[r²SCAN] Co₅PtAl₆ intermetallic (space group Cmmm): μ_0M_s = 0.011 T, degree of spin polarisation at the Fermi energy = 4 %
[r2SCAN+rVV10] K6EuBr8 (space group Fm-3m): μ_0M_s = 0.15 T
[r²SCAN] GdPdCd intermetallic (space group P6̄2m): μ_0M_s = 1.33 T, degree of spin polarisation at the Fermi energy = 18 %; vs experimental value: net moment 2.43 μB/atom (give or take 0.1, in a field of 5 T, at 4.2 K, by magnetisation measurements)
[r2SCAN+rVV10] K₃CeY₂S₆ (potassium cerium yttrium sulfide) (space group C2/m): μ_0M_s = 0.037 T
[r²SCAN] Y₄MgRh₃O₁₂ (yttrium magnesium rhodium oxide) (space group P1̄): μ_0M_s = 0.051 T, degree of spin polarisation at the Fermi energy = -94 %
[r²SCAN] L10 NiPt: μ_0M_s = 0.57 T, degree of spin polarisation at the Fermi energy = -61 %; vs experimental value: NiPt (disordered, Fm-3m): saturation moment per atom 0.25 μB (disordered, vibrating sample magnetometer)
[r2SCAN+U] Li₇Co₃Mn₂O₁₂ (lithium cobalt manganese oxide) (space group C2/m): μ_0M_s = 0.36 T
[r2SCAN+rVV10] NaMgSnCl₆ (sodium magnesium tin chloride) (space group P3̄1c): μ_0M_s = 0.052 T
[r2SCAN+U] K₂AgNpCl₈ (potassium silver neptunium chloride) (space group P2/m): μ_0M_s = 0.062 T
[r²SCAN] Cu1 F8 H2 K2 (space group P2₁/c): μ_0M_s = 0.067 T
[r2SCAN+U] Ca₄Mn₃TiO₁₀ (calcium manganese titanium oxide) (space group P1): μ_0M_s = 0.40 T, degree of spin polarisation at the Fermi energy = 100 %
[r2SCAN+U] LiTl₂CrF₆ (lithium thallium chromium fluoride) (space group Fm3̄m): μ_0M_s = 0.25 T
[r²SCAN] SrRuPdAs₂ (strontium ruthenium palladium arsenide) (space group I4̄m2): μ_0M_s = 0.014 T, degree of spin polarisation at the Fermi energy = 14 %
[r2SCAN+rVV10] Br2 H1 Pa1 (space group P6₃/mmc): μ_0M_s = 0.25 T, degree of spin polarisation at the Fermi energy = 100 %
[r2SCAN+rVV10] Cs2Li2US4 (space group C2/m): μ_0M_s = 0.10 T
[r²SCAN] Fr₂KGdF₆ (francium potassium gadolinium fluoride) (space group P1̄): μ_0M_s = 0.37 T
[r²SCAN] CoRh₂Ir intermetallic (space group I4̄m2): μ_0M_s = 0.61 T, degree of spin polarisation at the Fermi energy = -27 %
[r²SCAN] Sc₃Co₂In₄ intermetallic (space group P6̄): μ_0M_s = 0.045 T, degree of spin polarisation at the Fermi energy = -35 %
[r²SCAN] MnCoNiGe (manganese cobalt nickel germanide) (space group F4̄3m): μ_0M_s = 1.44 T, degree of spin polarisation at the Fermi energy = 36 %; vs experimental value: MnCoNiGe (alloy, Fm-3m): saturation moment per atom 1.025 μB (5 K, magnetisation isotherm to 50 kOe)
[r²SCAN] Sc₁₂Fe₆Ga intermetallic (space group Im3̄): μ_0M_s = 0.26 T, degree of spin polarisation at the Fermi energy = -21 %
[r2SCAN+U] Ra3Fe3TaSi2O14 (space group P321): μ_0M_s = 0.17 T
[r2SCAN+rVV10] Cs₂LaCeS₄ (cesium lanthanum cerium sulfide) (space group P2/m): μ_0M_s = 0.046 T
[r2SCAN+rVV10] Cs₂LiCrS₄ (cesium lithium chromium sulfide) (space group Fddd): μ_0M_s = 0.050 T, degree of spin polarisation at the Fermi energy = 100 %
[r2SCAN+U+rVV10] Rb₄NaCr₃Br₁₂ (rubidium sodium chromium bromide) (space group Im3̄m): μ_0M_s = 0.22 T, degree of spin polarisation at the Fermi energy = 100 %
[r2SCAN+U] Mn1 O6 Po1 Sb1 (space group Cc): μ_0M_s = 0.41 T
[r2SCAN+U+rVV10] TlAgCoCl4 (space group I-4): μ_0M_s = 0.17 T
[r²SCAN] MgV₆P₄ (magnesium vanadium phosphide) (space group P6̄m2): μ_0M_s = 0.13 T, degree of spin polarisation at the Fermi energy = 57 %
[r²SCAN] SrRhF6 (space group R-3): μ_0M_s = 0.094 T
[r²SCAN] Rb4NaPu3O12 (space group Im-3m): μ_0M_s = 0.11 T
[r²SCAN] MgPuF₆ (magnesium plutonium fluoride) (space group Fm3̄m): μ_0M_s = 0.33 T
[r2SCAN+U] Cs₂AgCeI₆ (cesium silver cerium iodide) (space group Fm3̄m): μ_0M_s = 0.025 T
[r2SCAN+U] Cs₂NaNiF₆ (cesium sodium nickel fluoride) (space group C2/m): μ_0M_s = 0.070 T